## antifluorite Li₂S (Fm3̄m, cubic)
PBEsol results
remark: without LO-TO splitting
maximum zone-center phonon frequency (no LO-TO splitting): 386 cm⁻¹
measured: highest zone-centre phonon 373 cm⁻¹ (powder, Raman spectroscopy)

## ScInGa2Al4O12 (P1)
MACE-MPA-0 (machine-learned potential) results
polycrystalline transverse sound velocity: 4.042 km/s
Debye temperature (elastic): 602.0 K

## NaInS₂ (R3̄m, rhombohedral)
r²SCAN results
mean atomic volume: 21.0 Å³ per atom
measured: volume 20.76 Å³/atom (diffraction)

## Mo₂N (P3̄1m, trigonal)
r²SCAN results
density ρ: 9.35 g/cm³
cohesive energy per atom: 5.66 eV per atom
Fermi-level density of states: 0.66 per eV per atom
measured: Mo2N (phase not stated): density 9.46 g/cm³

## Mg₅PdAl₃ (P6̄2m, hexagonal)
r²SCAN results
net spin moment: 0.00 Bohr magnetons per atom

## Ba₂LuNbO₆ (I4/m, tetragonal)
HSE06 results
theoretical minimum vertical gap between the valence and conduction bands: 4.54 eV

## rock-salt NaF
r²SCAN results
net spin moment: 0.00 Bohr magnetons per atom

## Fe₂AsCl (P4mm, tetragonal), two-dimensional crystal, 2 layers
PBE+D3(BJ) results
cleaving energy: 0.41 J m-2

## RbNaIn2Te4 (I422), temperature: 300, doping: 20
scattering in proportion to the density of states in r2SCAN with spin-orbit coupling results
thermopower at 300 K for electron doping of 10²⁰ cm⁻³ in the DOS scattering model: -4 uV/K
thermoelectric power for 10²⁰ holes/cm³ at 300 K in the DOS scattering model: 164 uV/K

## Ca₂BiH₂ (I4/mmm, tetragonal)
r²SCAN results
density ρ: 4.93 g/cm³
decomposition energy ΔEd (compound minus competing phases): -48 meV per atom
cohesive energy per atom: 3.05 eV per atom
Fermi-level density of states: 0.12 per eV per atom

## Mn₂FeMoO₆ (P1, triclinic)
r2SCAN+U results
density ρ: 5.32 g/cm³

## 211 MAX phase V₂AlC, at 12 GPa
r²SCAN results
mean atomic volume: 11.2 Å³ per atom

## TiTeSe (P-3m1)
r²SCAN results
mean atomic volume: 25.7 Å³ per atom

## Mg₃InN (Pm3̄m, cubic)
r²SCAN results
net spin moment: 0.00 Bohr magnetons per atom

## Y2NiGa8 (P4/mmm)
PBE results
ΔEf: -0.49 eV per atom

## ordered In₀.₅Ga₀.₅N (R3̄m, rhombohedral), -3% biaxial strain in the (0001) plane
PBEsol results
cell parameter a: 3.044 Å
length of lattice vector c: 15.68 Å
density ρ: 8.414 g/cm³
average nearest-neighbor distance: 2.153 Å
d_min(Ga–first shell): 2.114 Å
maximum distance from Ga to its first-shell neighbors: 2.114 Å

## MnFeSe₂ (P4̄m2, tetragonal)
r²SCAN results
site magnetic moment (max.): 3.98 μB
Js: 0.00 T

## NaNb₃O₈ (Cm, monoclinic)
r²SCAN results
dh: 21.3 pC/N
maximum shear-mode piezoelectric charge coefficient: 50.5 pC/N
maximum thickness-shear mode (TSM) coupling k²: 40.2 %

## Sc2AlGaO6 (R3)
MACE-MPA-0 (machine-learned potential) results
Voigt–Reuss–Hill shear modulus: 87.39 GPa
VRH-averaged elastic modulus E: 224.7 GPa
elastic tensor component C11: 336.1 GPa
elastic tensor component C12: 156.0 GPa
elastic tensor component C13: 97.03 GPa
elastic tensor component C33: 240.9 GPa

## Li2O2 (P-1)
r²SCAN results
static k value: 9.6

## OsGaAl (P4/nmm, tetragonal)
r2SCAN+rVV10 results
ΔEf: -0.41 eV per atom

## LiCuS (Ibam, orthorhombic)
HSE06 results
theoretical E_gap: 2.57 eV
measured: LiCuS (phase not stated): optical gap 2.5 eV (forbidden direct transition assumed, sputtered film, optical transmission and reflection)

## CsFeO₂ (P2₁2₁2₁, orthorhombic), transition: Néel
r2SCAN+U fit to orders results
mean-field Néel temperature T_N from energy mapping: 1386 K
Weiss constant from a fit to ordered spin states: -1490 K
magnon band width W_mag (fit to spin configurations): 142 meV
spin-wave speed c from a spin model fitted to the energies of magnetic orderings: 46.8 km/s

## SrNiCuGe (R3m, rhombohedral), wavelength: 633, thickness: 10
PBEsol results
minimum plasma energy over polarizations: 2.00 eV
R at 633 nm: 57 %
negative of the ratio of the real to the imaginary part of the permittivity at 633 nm: 0.50
L*: 73
a* value: 8
CIE 1976 colour parameter b*: 6

## ordered Cd₀.₅Hg₀.₅S (Cm, monoclinic)
PBE results
theoretical E_gap: 0.35 eV

## RbOsO₃ (P6₃/mmc, hexagonal)
r²SCAN results
theoretical E_gap: 0.87 eV

## NaPdAg (Imma)
r²SCAN results
ΔEf: -0.16 eV per atom

## NbSe₂Cl₂ (P1̄, triclinic)
r2SCAN, of the electrons alone results
Δn: 0.392
refractive index (RI): 2.382

## SnPtS4 (P2/m), sheet, 1 layer
vdW-DF-cx results
E_vac − E_VBM: 6.16 eV

## GaAs with 50% GaSb, doped with 10^19.3 cm⁻³ Zn, grown at 550 °C with anion share 0.3
HSE (33% exact exchange) defect and phase energies with PBEsol corrections in mass action results
log10 of the solubility limit in cm⁻³: 19.77
dopant supersaturation: -0.173 eV

## Dy3AgC (Pm-3m)
r2SCAN+rVV10 results
density ρ: 8.81 g/cm³
Fermi-level density of states: 1.142 per eV per atom

## BAs (P6₃/mmc, hexagonal)
vdW-DF results
lowest optical phonon frequency at Γ (imaginary shown as negative): -37.77 cm⁻¹